Simulation summary

LAK run on marcasite-type RuSb2 (Pnnm) finished: formation enthalpy = -0.2 eV/atom [experimental value: formation enthalpy -50.4 kJ/mol (by direct synthesis calorimetry)]
r²SCAN+D4 run on rhombohedral SiCNF3 (R3m) finished: formation enthalpy = -2.0 eV/atom
r²SCAN+U run on triclinic V2CuRa2F12 (P1) finished: formation enthalpy = -3.3 eV/atom
DFT-r2SCAN run on CoZn5 (P-62m) finished: formation enthalpy = 0.0 eV/atom
DFT-r2SCAN run on rhombohedral Mo6ZrS8 (R-3) finished: formation enthalpy = -0.9 eV/atom
DFT-r2SCAN run on tetragonal Sc5PSe4 (I4/m) finished: formation enthalpy = -1.8 eV/atom
r²SCAN+rVV10 run on V2O5 (P4/n) finished: formation enthalpy = -2.5 eV/atom [experimental value: V2O5 (orthorhombic, Pmmn): formation enthalpy -1551 kJ/mol (298 K)]
MACE-MPA-0 (machine-learned potential) run on orthorhombic Pd2Mg4YSr (Amm2) finished: formation enthalpy = -0.5 eV/atom
DFT-r2SCAN run on cubic NiMnNbTi (F-43m) finished: formation enthalpy = -0.1 eV/atom
DFT-r2SCAN run on Cu2Cr3NbS8 (P2221) finished: formation enthalpy = -0.9 eV/atom
DFT-r2SCAN run on tetragonal FeTiY2Si2 (P-4m2) finished: formation enthalpy = -0.7 eV/atom
DFT-PBEsol run on Ti3Mo3CN2 (P31m) finished: formation enthalpy = -0.8 eV/atom
MACE-MPA-0 (machine-learned potential) run on rhombohedral ordered Zr0.5Ti0.5O2 (R-3m) finished: formation enthalpy = -3.2 eV/atom [experimental value: ZrTiO4 (Pbcn): formation enthalpy -2024.1 kJ/mol, or -3.4964 eV/atom (298 K)]
BLYP run on monoclinic TiCaSiO5 (C2/c) finished: formation enthalpy = -3.2 eV/atom [experimental value: TiCaSiO5 (sphene): formation enthalpy -2603 kJ/mol, or -3.3718 eV/atom (298.15 K)]
DFT-r2SCAN run on rhombohedral Nb5TiGe3 (R3) finished: formation enthalpy = -0.1 eV/atom
r²SCAN+rVV10 run on SrZn2Sb2 (C2/m) finished: formation enthalpy = -0.5 eV/atom
rev-vdW-DF2 run on orthorhombic ordered ScHf1.5Zr1.5N4 (Fmmm) (remark: doubtful: it includes the strain energy of another functional's geometry) finished: formation enthalpy = -2.0 eV/atom
PET-OMAD-S (machine-learned potential) run on trigonal ordered Ga0.25Al0.75Sb0.25As0.75 (P3m1) finished: formation enthalpy = -0.3 eV/atom
MACE-MPA-0 (machine-learned potential) run on orthorhombic CuFeB2 (Imm2) finished: formation enthalpy = 0.2 eV/atom
DFT-r2SCAN run on rhombohedral MgSrO2 (R-3m) finished: formation enthalpy = -2.8 eV/atom
r²SCAN+U run on monoclinic Sc2FeCuO6 (Cm) finished: formation enthalpy = -2.5 eV/atom
HSE06+D3 run on rhombohedral Bi2Mg2Ba (R-3m) finished: formation enthalpy = -0.5 eV/atom
DFT-HSE06 run on orthorhombic In2IrBa (Cmcm) (remark: doubtful: it includes the strain energy of another functional's geometry) finished: formation enthalpy = -0.5 eV/atom
r²SCAN+rVV10 run on orthorhombic Sc4BBr6 (Pbam) finished: formation enthalpy = -1.7 eV/atom
r²SCAN+rVV10 run on monoclinic BiAgO2 (P21/m) finished: formation enthalpy = -0.9 eV/atom
r²SCAN+rVV10 run on monoclinic PuSrLiTe3 (P21/m) finished: formation enthalpy = -1.5 eV/atom
DFT-r2SCAN run on tetragonal Zn2Ag2Mg (P4/mbm) finished: formation enthalpy = -0.1 eV/atom
DFT-r2SCAN run on hexagonal Cd3FeY10 (P63/mmc) finished: formation enthalpy = -0.2 eV/atom
DFT-r2SCAN run on orthorhombic ZnLi2 (Cmcm) finished: formation enthalpy = -0.1 eV/atom
DFT-r2SCAN run on monoclinic ReW2S4Se2 (Cm), isolated sheet, 1 layer (remark: doubtful: it includes the strain energy of another functional's geometry) finished: formation enthalpy = -0.6 eV/atom
r²SCAN+rVV10 run on monoclinic Np3AgTl2S8 (Cm) finished: formation enthalpy = -1.2 eV/atom
DFT-r2SCAN run on Bi2TeS3 (P1) finished: formation enthalpy = -0.3 eV/atom